Computed values

Formula; Space group; System; Functional; Result; observed
GaCaSiH; #156; -; DFT (PBEsol); "density 3.496 g/cm³; mean distance to the nearest neighbour 2.066 Å; lattice constant a 4.056 Å; lattice constant c 4.631 Å; mean distance from the Si site to its 3 nearest neighbours 2.408 Å"; a = 4.091, c = 4.763 Å (diffraction)
PtUAs; #9; -; DFT (r2SCAN); "density 13.17 g/cm³; energy above competing phases 36 meV/atom; cohesive energy 5.65 eV/atom; states at Fermi level 0.72 per eV per atom"; -
NiRb2O3; #63; -; r2SCAN+rVV10; "density 4.04 g/cm³; cohesive energy 3.71 eV/atom"; -
CrMnCs3O8; #160; -; r2SCAN+U; "density 4.09 g/cm³; energy above competing phases 33 meV/atom"; -
yttrium platinum antimonide; #216; -; DFT (r2SCAN); "density 9.44 g/cm³; energy above competing phases -173 meV/atom; cohesive energy 5.47 eV/atom"; -
ScNaI2Cl6; #12; -; r2SCAN+rVV10; "density 3.00 g/cm³; energy above competing phases 81 meV/atom; cohesive energy 3.07 eV/atom"; -
WB2Se3S; P3m1; -; rev-vdW-DF2; "density 6.46 g/cm³; energy above competing phases 37 meV/atom"; -
Sc2EuO4; #63; -; DFT (r2SCAN); "density 5.86 g/cm³; energy above competing phases 24 meV/atom; cohesive energy 6.71 eV/atom; states at Fermi level 0.26 per eV per atom"; -
RbAgF5; P21; -; DFT (r2SCAN); "density 4.23 g/cm³; energy above competing phases 27 meV/atom; cohesive energy 2.80 eV/atom"; -
EuNi5As3; Cmcm; -; DFT (r2SCAN); "density 8.44 g/cm³; energy above competing phases -55 meV/atom; cohesive energy 4.36 eV/atom; states at Fermi level 0.55 per eV per atom"; -
Zr2Mg2Sc; #139; -; DFT (r2SCAN); "density 3.94 g/cm³; cohesive energy 3.77 eV/atom; states at Fermi level 0.80 per eV per atom"; -
D019 trinickel aluminide; -; -; DFT (r2SCAN); "density 7.67 g/cm³; cohesive energy 4.79 eV/atom; states at Fermi level 0.69 per eV per atom"; "Ni3Al (L1_2, Pm-3m): cohesive energy = 4.62 eV per atom; Ni3Al (Pm-3m): density = 7.5 g/cm³"
HfOBr2; #44; -; r2SCAN+rVV10; "density 6.04 g/cm³; cohesive energy 5.39 eV/atom"; -
MgZr3Os2; P4/mmm; -; DFT (r2SCAN); "density 10.03 g/cm³; energy above competing phases 35 meV/atom; cohesive energy 6.22 eV/atom; states at Fermi level 0.21 per eV per atom"; -
RhMgSi; #62; -; DFT (r2SCAN); "density 5.61 g/cm³; cohesive energy 4.69 eV/atom; states at Fermi level 0.37 per eV per atom"; -
Ba2H5P3O9; #1; no spin; DFT (r2SCAN); "density 3.24 g/cm³; cohesive energy 4.77 eV/atom"; -
ZrRe4Si2; Cmmm; -; DFT (r2SCAN); "density 13.42 g/cm³; cohesive energy 6.86 eV/atom; states at Fermi level 0.43 per eV per atom"; -
MnSnO4; P21/c; -; r2SCAN+rVV10; "density 6.24 g/cm³; cohesive energy 5.02 eV/atom"; -
FeCo3S8; #148; -; DFT (r2SCAN); "density 4.40 g/cm³; energy above competing phases 429 meV/atom; cohesive energy 3.59 eV/atom; states at Fermi level 0.09 per eV per atom"; -
Fe2SnBr8; C2/m; -; r2SCAN+U+rVV10; "density 3.99 g/cm³; energy above competing phases 137 meV/atom"; -
NbPbSe3; #28; -; DFT (r2SCAN); "density 6.72 g/cm³; energy above competing phases 46 meV/atom; cohesive energy 4.19 eV/atom; states at Fermi level 0.38 per eV per atom"; -
PdIrSc2; #225; -; DFT (r2SCAN); "density 9.41 g/cm³; energy above competing phases -17 meV/atom; cohesive energy 5.86 eV/atom; states at Fermi level 0.47 per eV per atom"; -
CuK2As; #63; -; DFT (PBE); "density 3.13 g/cm³; energy above competing phases -21 meV/atom; cohesive energy 2.41 eV/atom"; -
GaAuCd2O4; #164; -; DFT (r2SCAN); "density 8.67 g/cm³; energy above competing phases 236 meV/atom; cohesive energy 3.55 eV/atom; states at Fermi level 0.146 per eV per atom"; -
PtBaSi; #187; -; DFT (PBE); "density 7.72 g/cm³; cohesive energy 4.80 eV/atom; states at Fermi level 0.90 per eV per atom"; -
Ag4BaTe3; #8; -; r2SCAN+rVV10; "density 7.03 g/cm³; cohesive energy 3.37 eV/atom"; -
CaRh3SiB; P-6m2; -; DFT (r2SCAN); "density 7.30 g/cm³; cohesive energy 5.62 eV/atom; states at Fermi level 0.39 per eV per atom"; -
Ni2SeS; #187; -; DFT (PBE); "density 6.56 g/cm³; energy above competing phases 108 meV/atom; cohesive energy 4.04 eV/atom; states at Fermi level 0.67 per eV per atom"; -
Mg(ClO4)2; P-3; -; vdW-DF-cx; "density 2.45 g/cm³; energy above competing phases 109 meV/atom"; Mg(ClO4)2 (P21/c): density = 2.6 g/cm³ (anhydrous)
TON-type SiGeO4 with 0 CH2 bridges; -; -; r2SCAN-D4; density 2.66 g/cm³; -
Ta2AgRbO6; #146; -; DFT (r2SCAN); "density 6.51 g/cm³; energy above competing phases 35 meV/atom; cohesive energy 6.14 eV/atom"; -
Be2NiB2; #59; -; DFT (PBE); "density 3.86 g/cm³; cohesive energy 4.82 eV/atom; states at Fermi level 0.25 per eV per atom"; -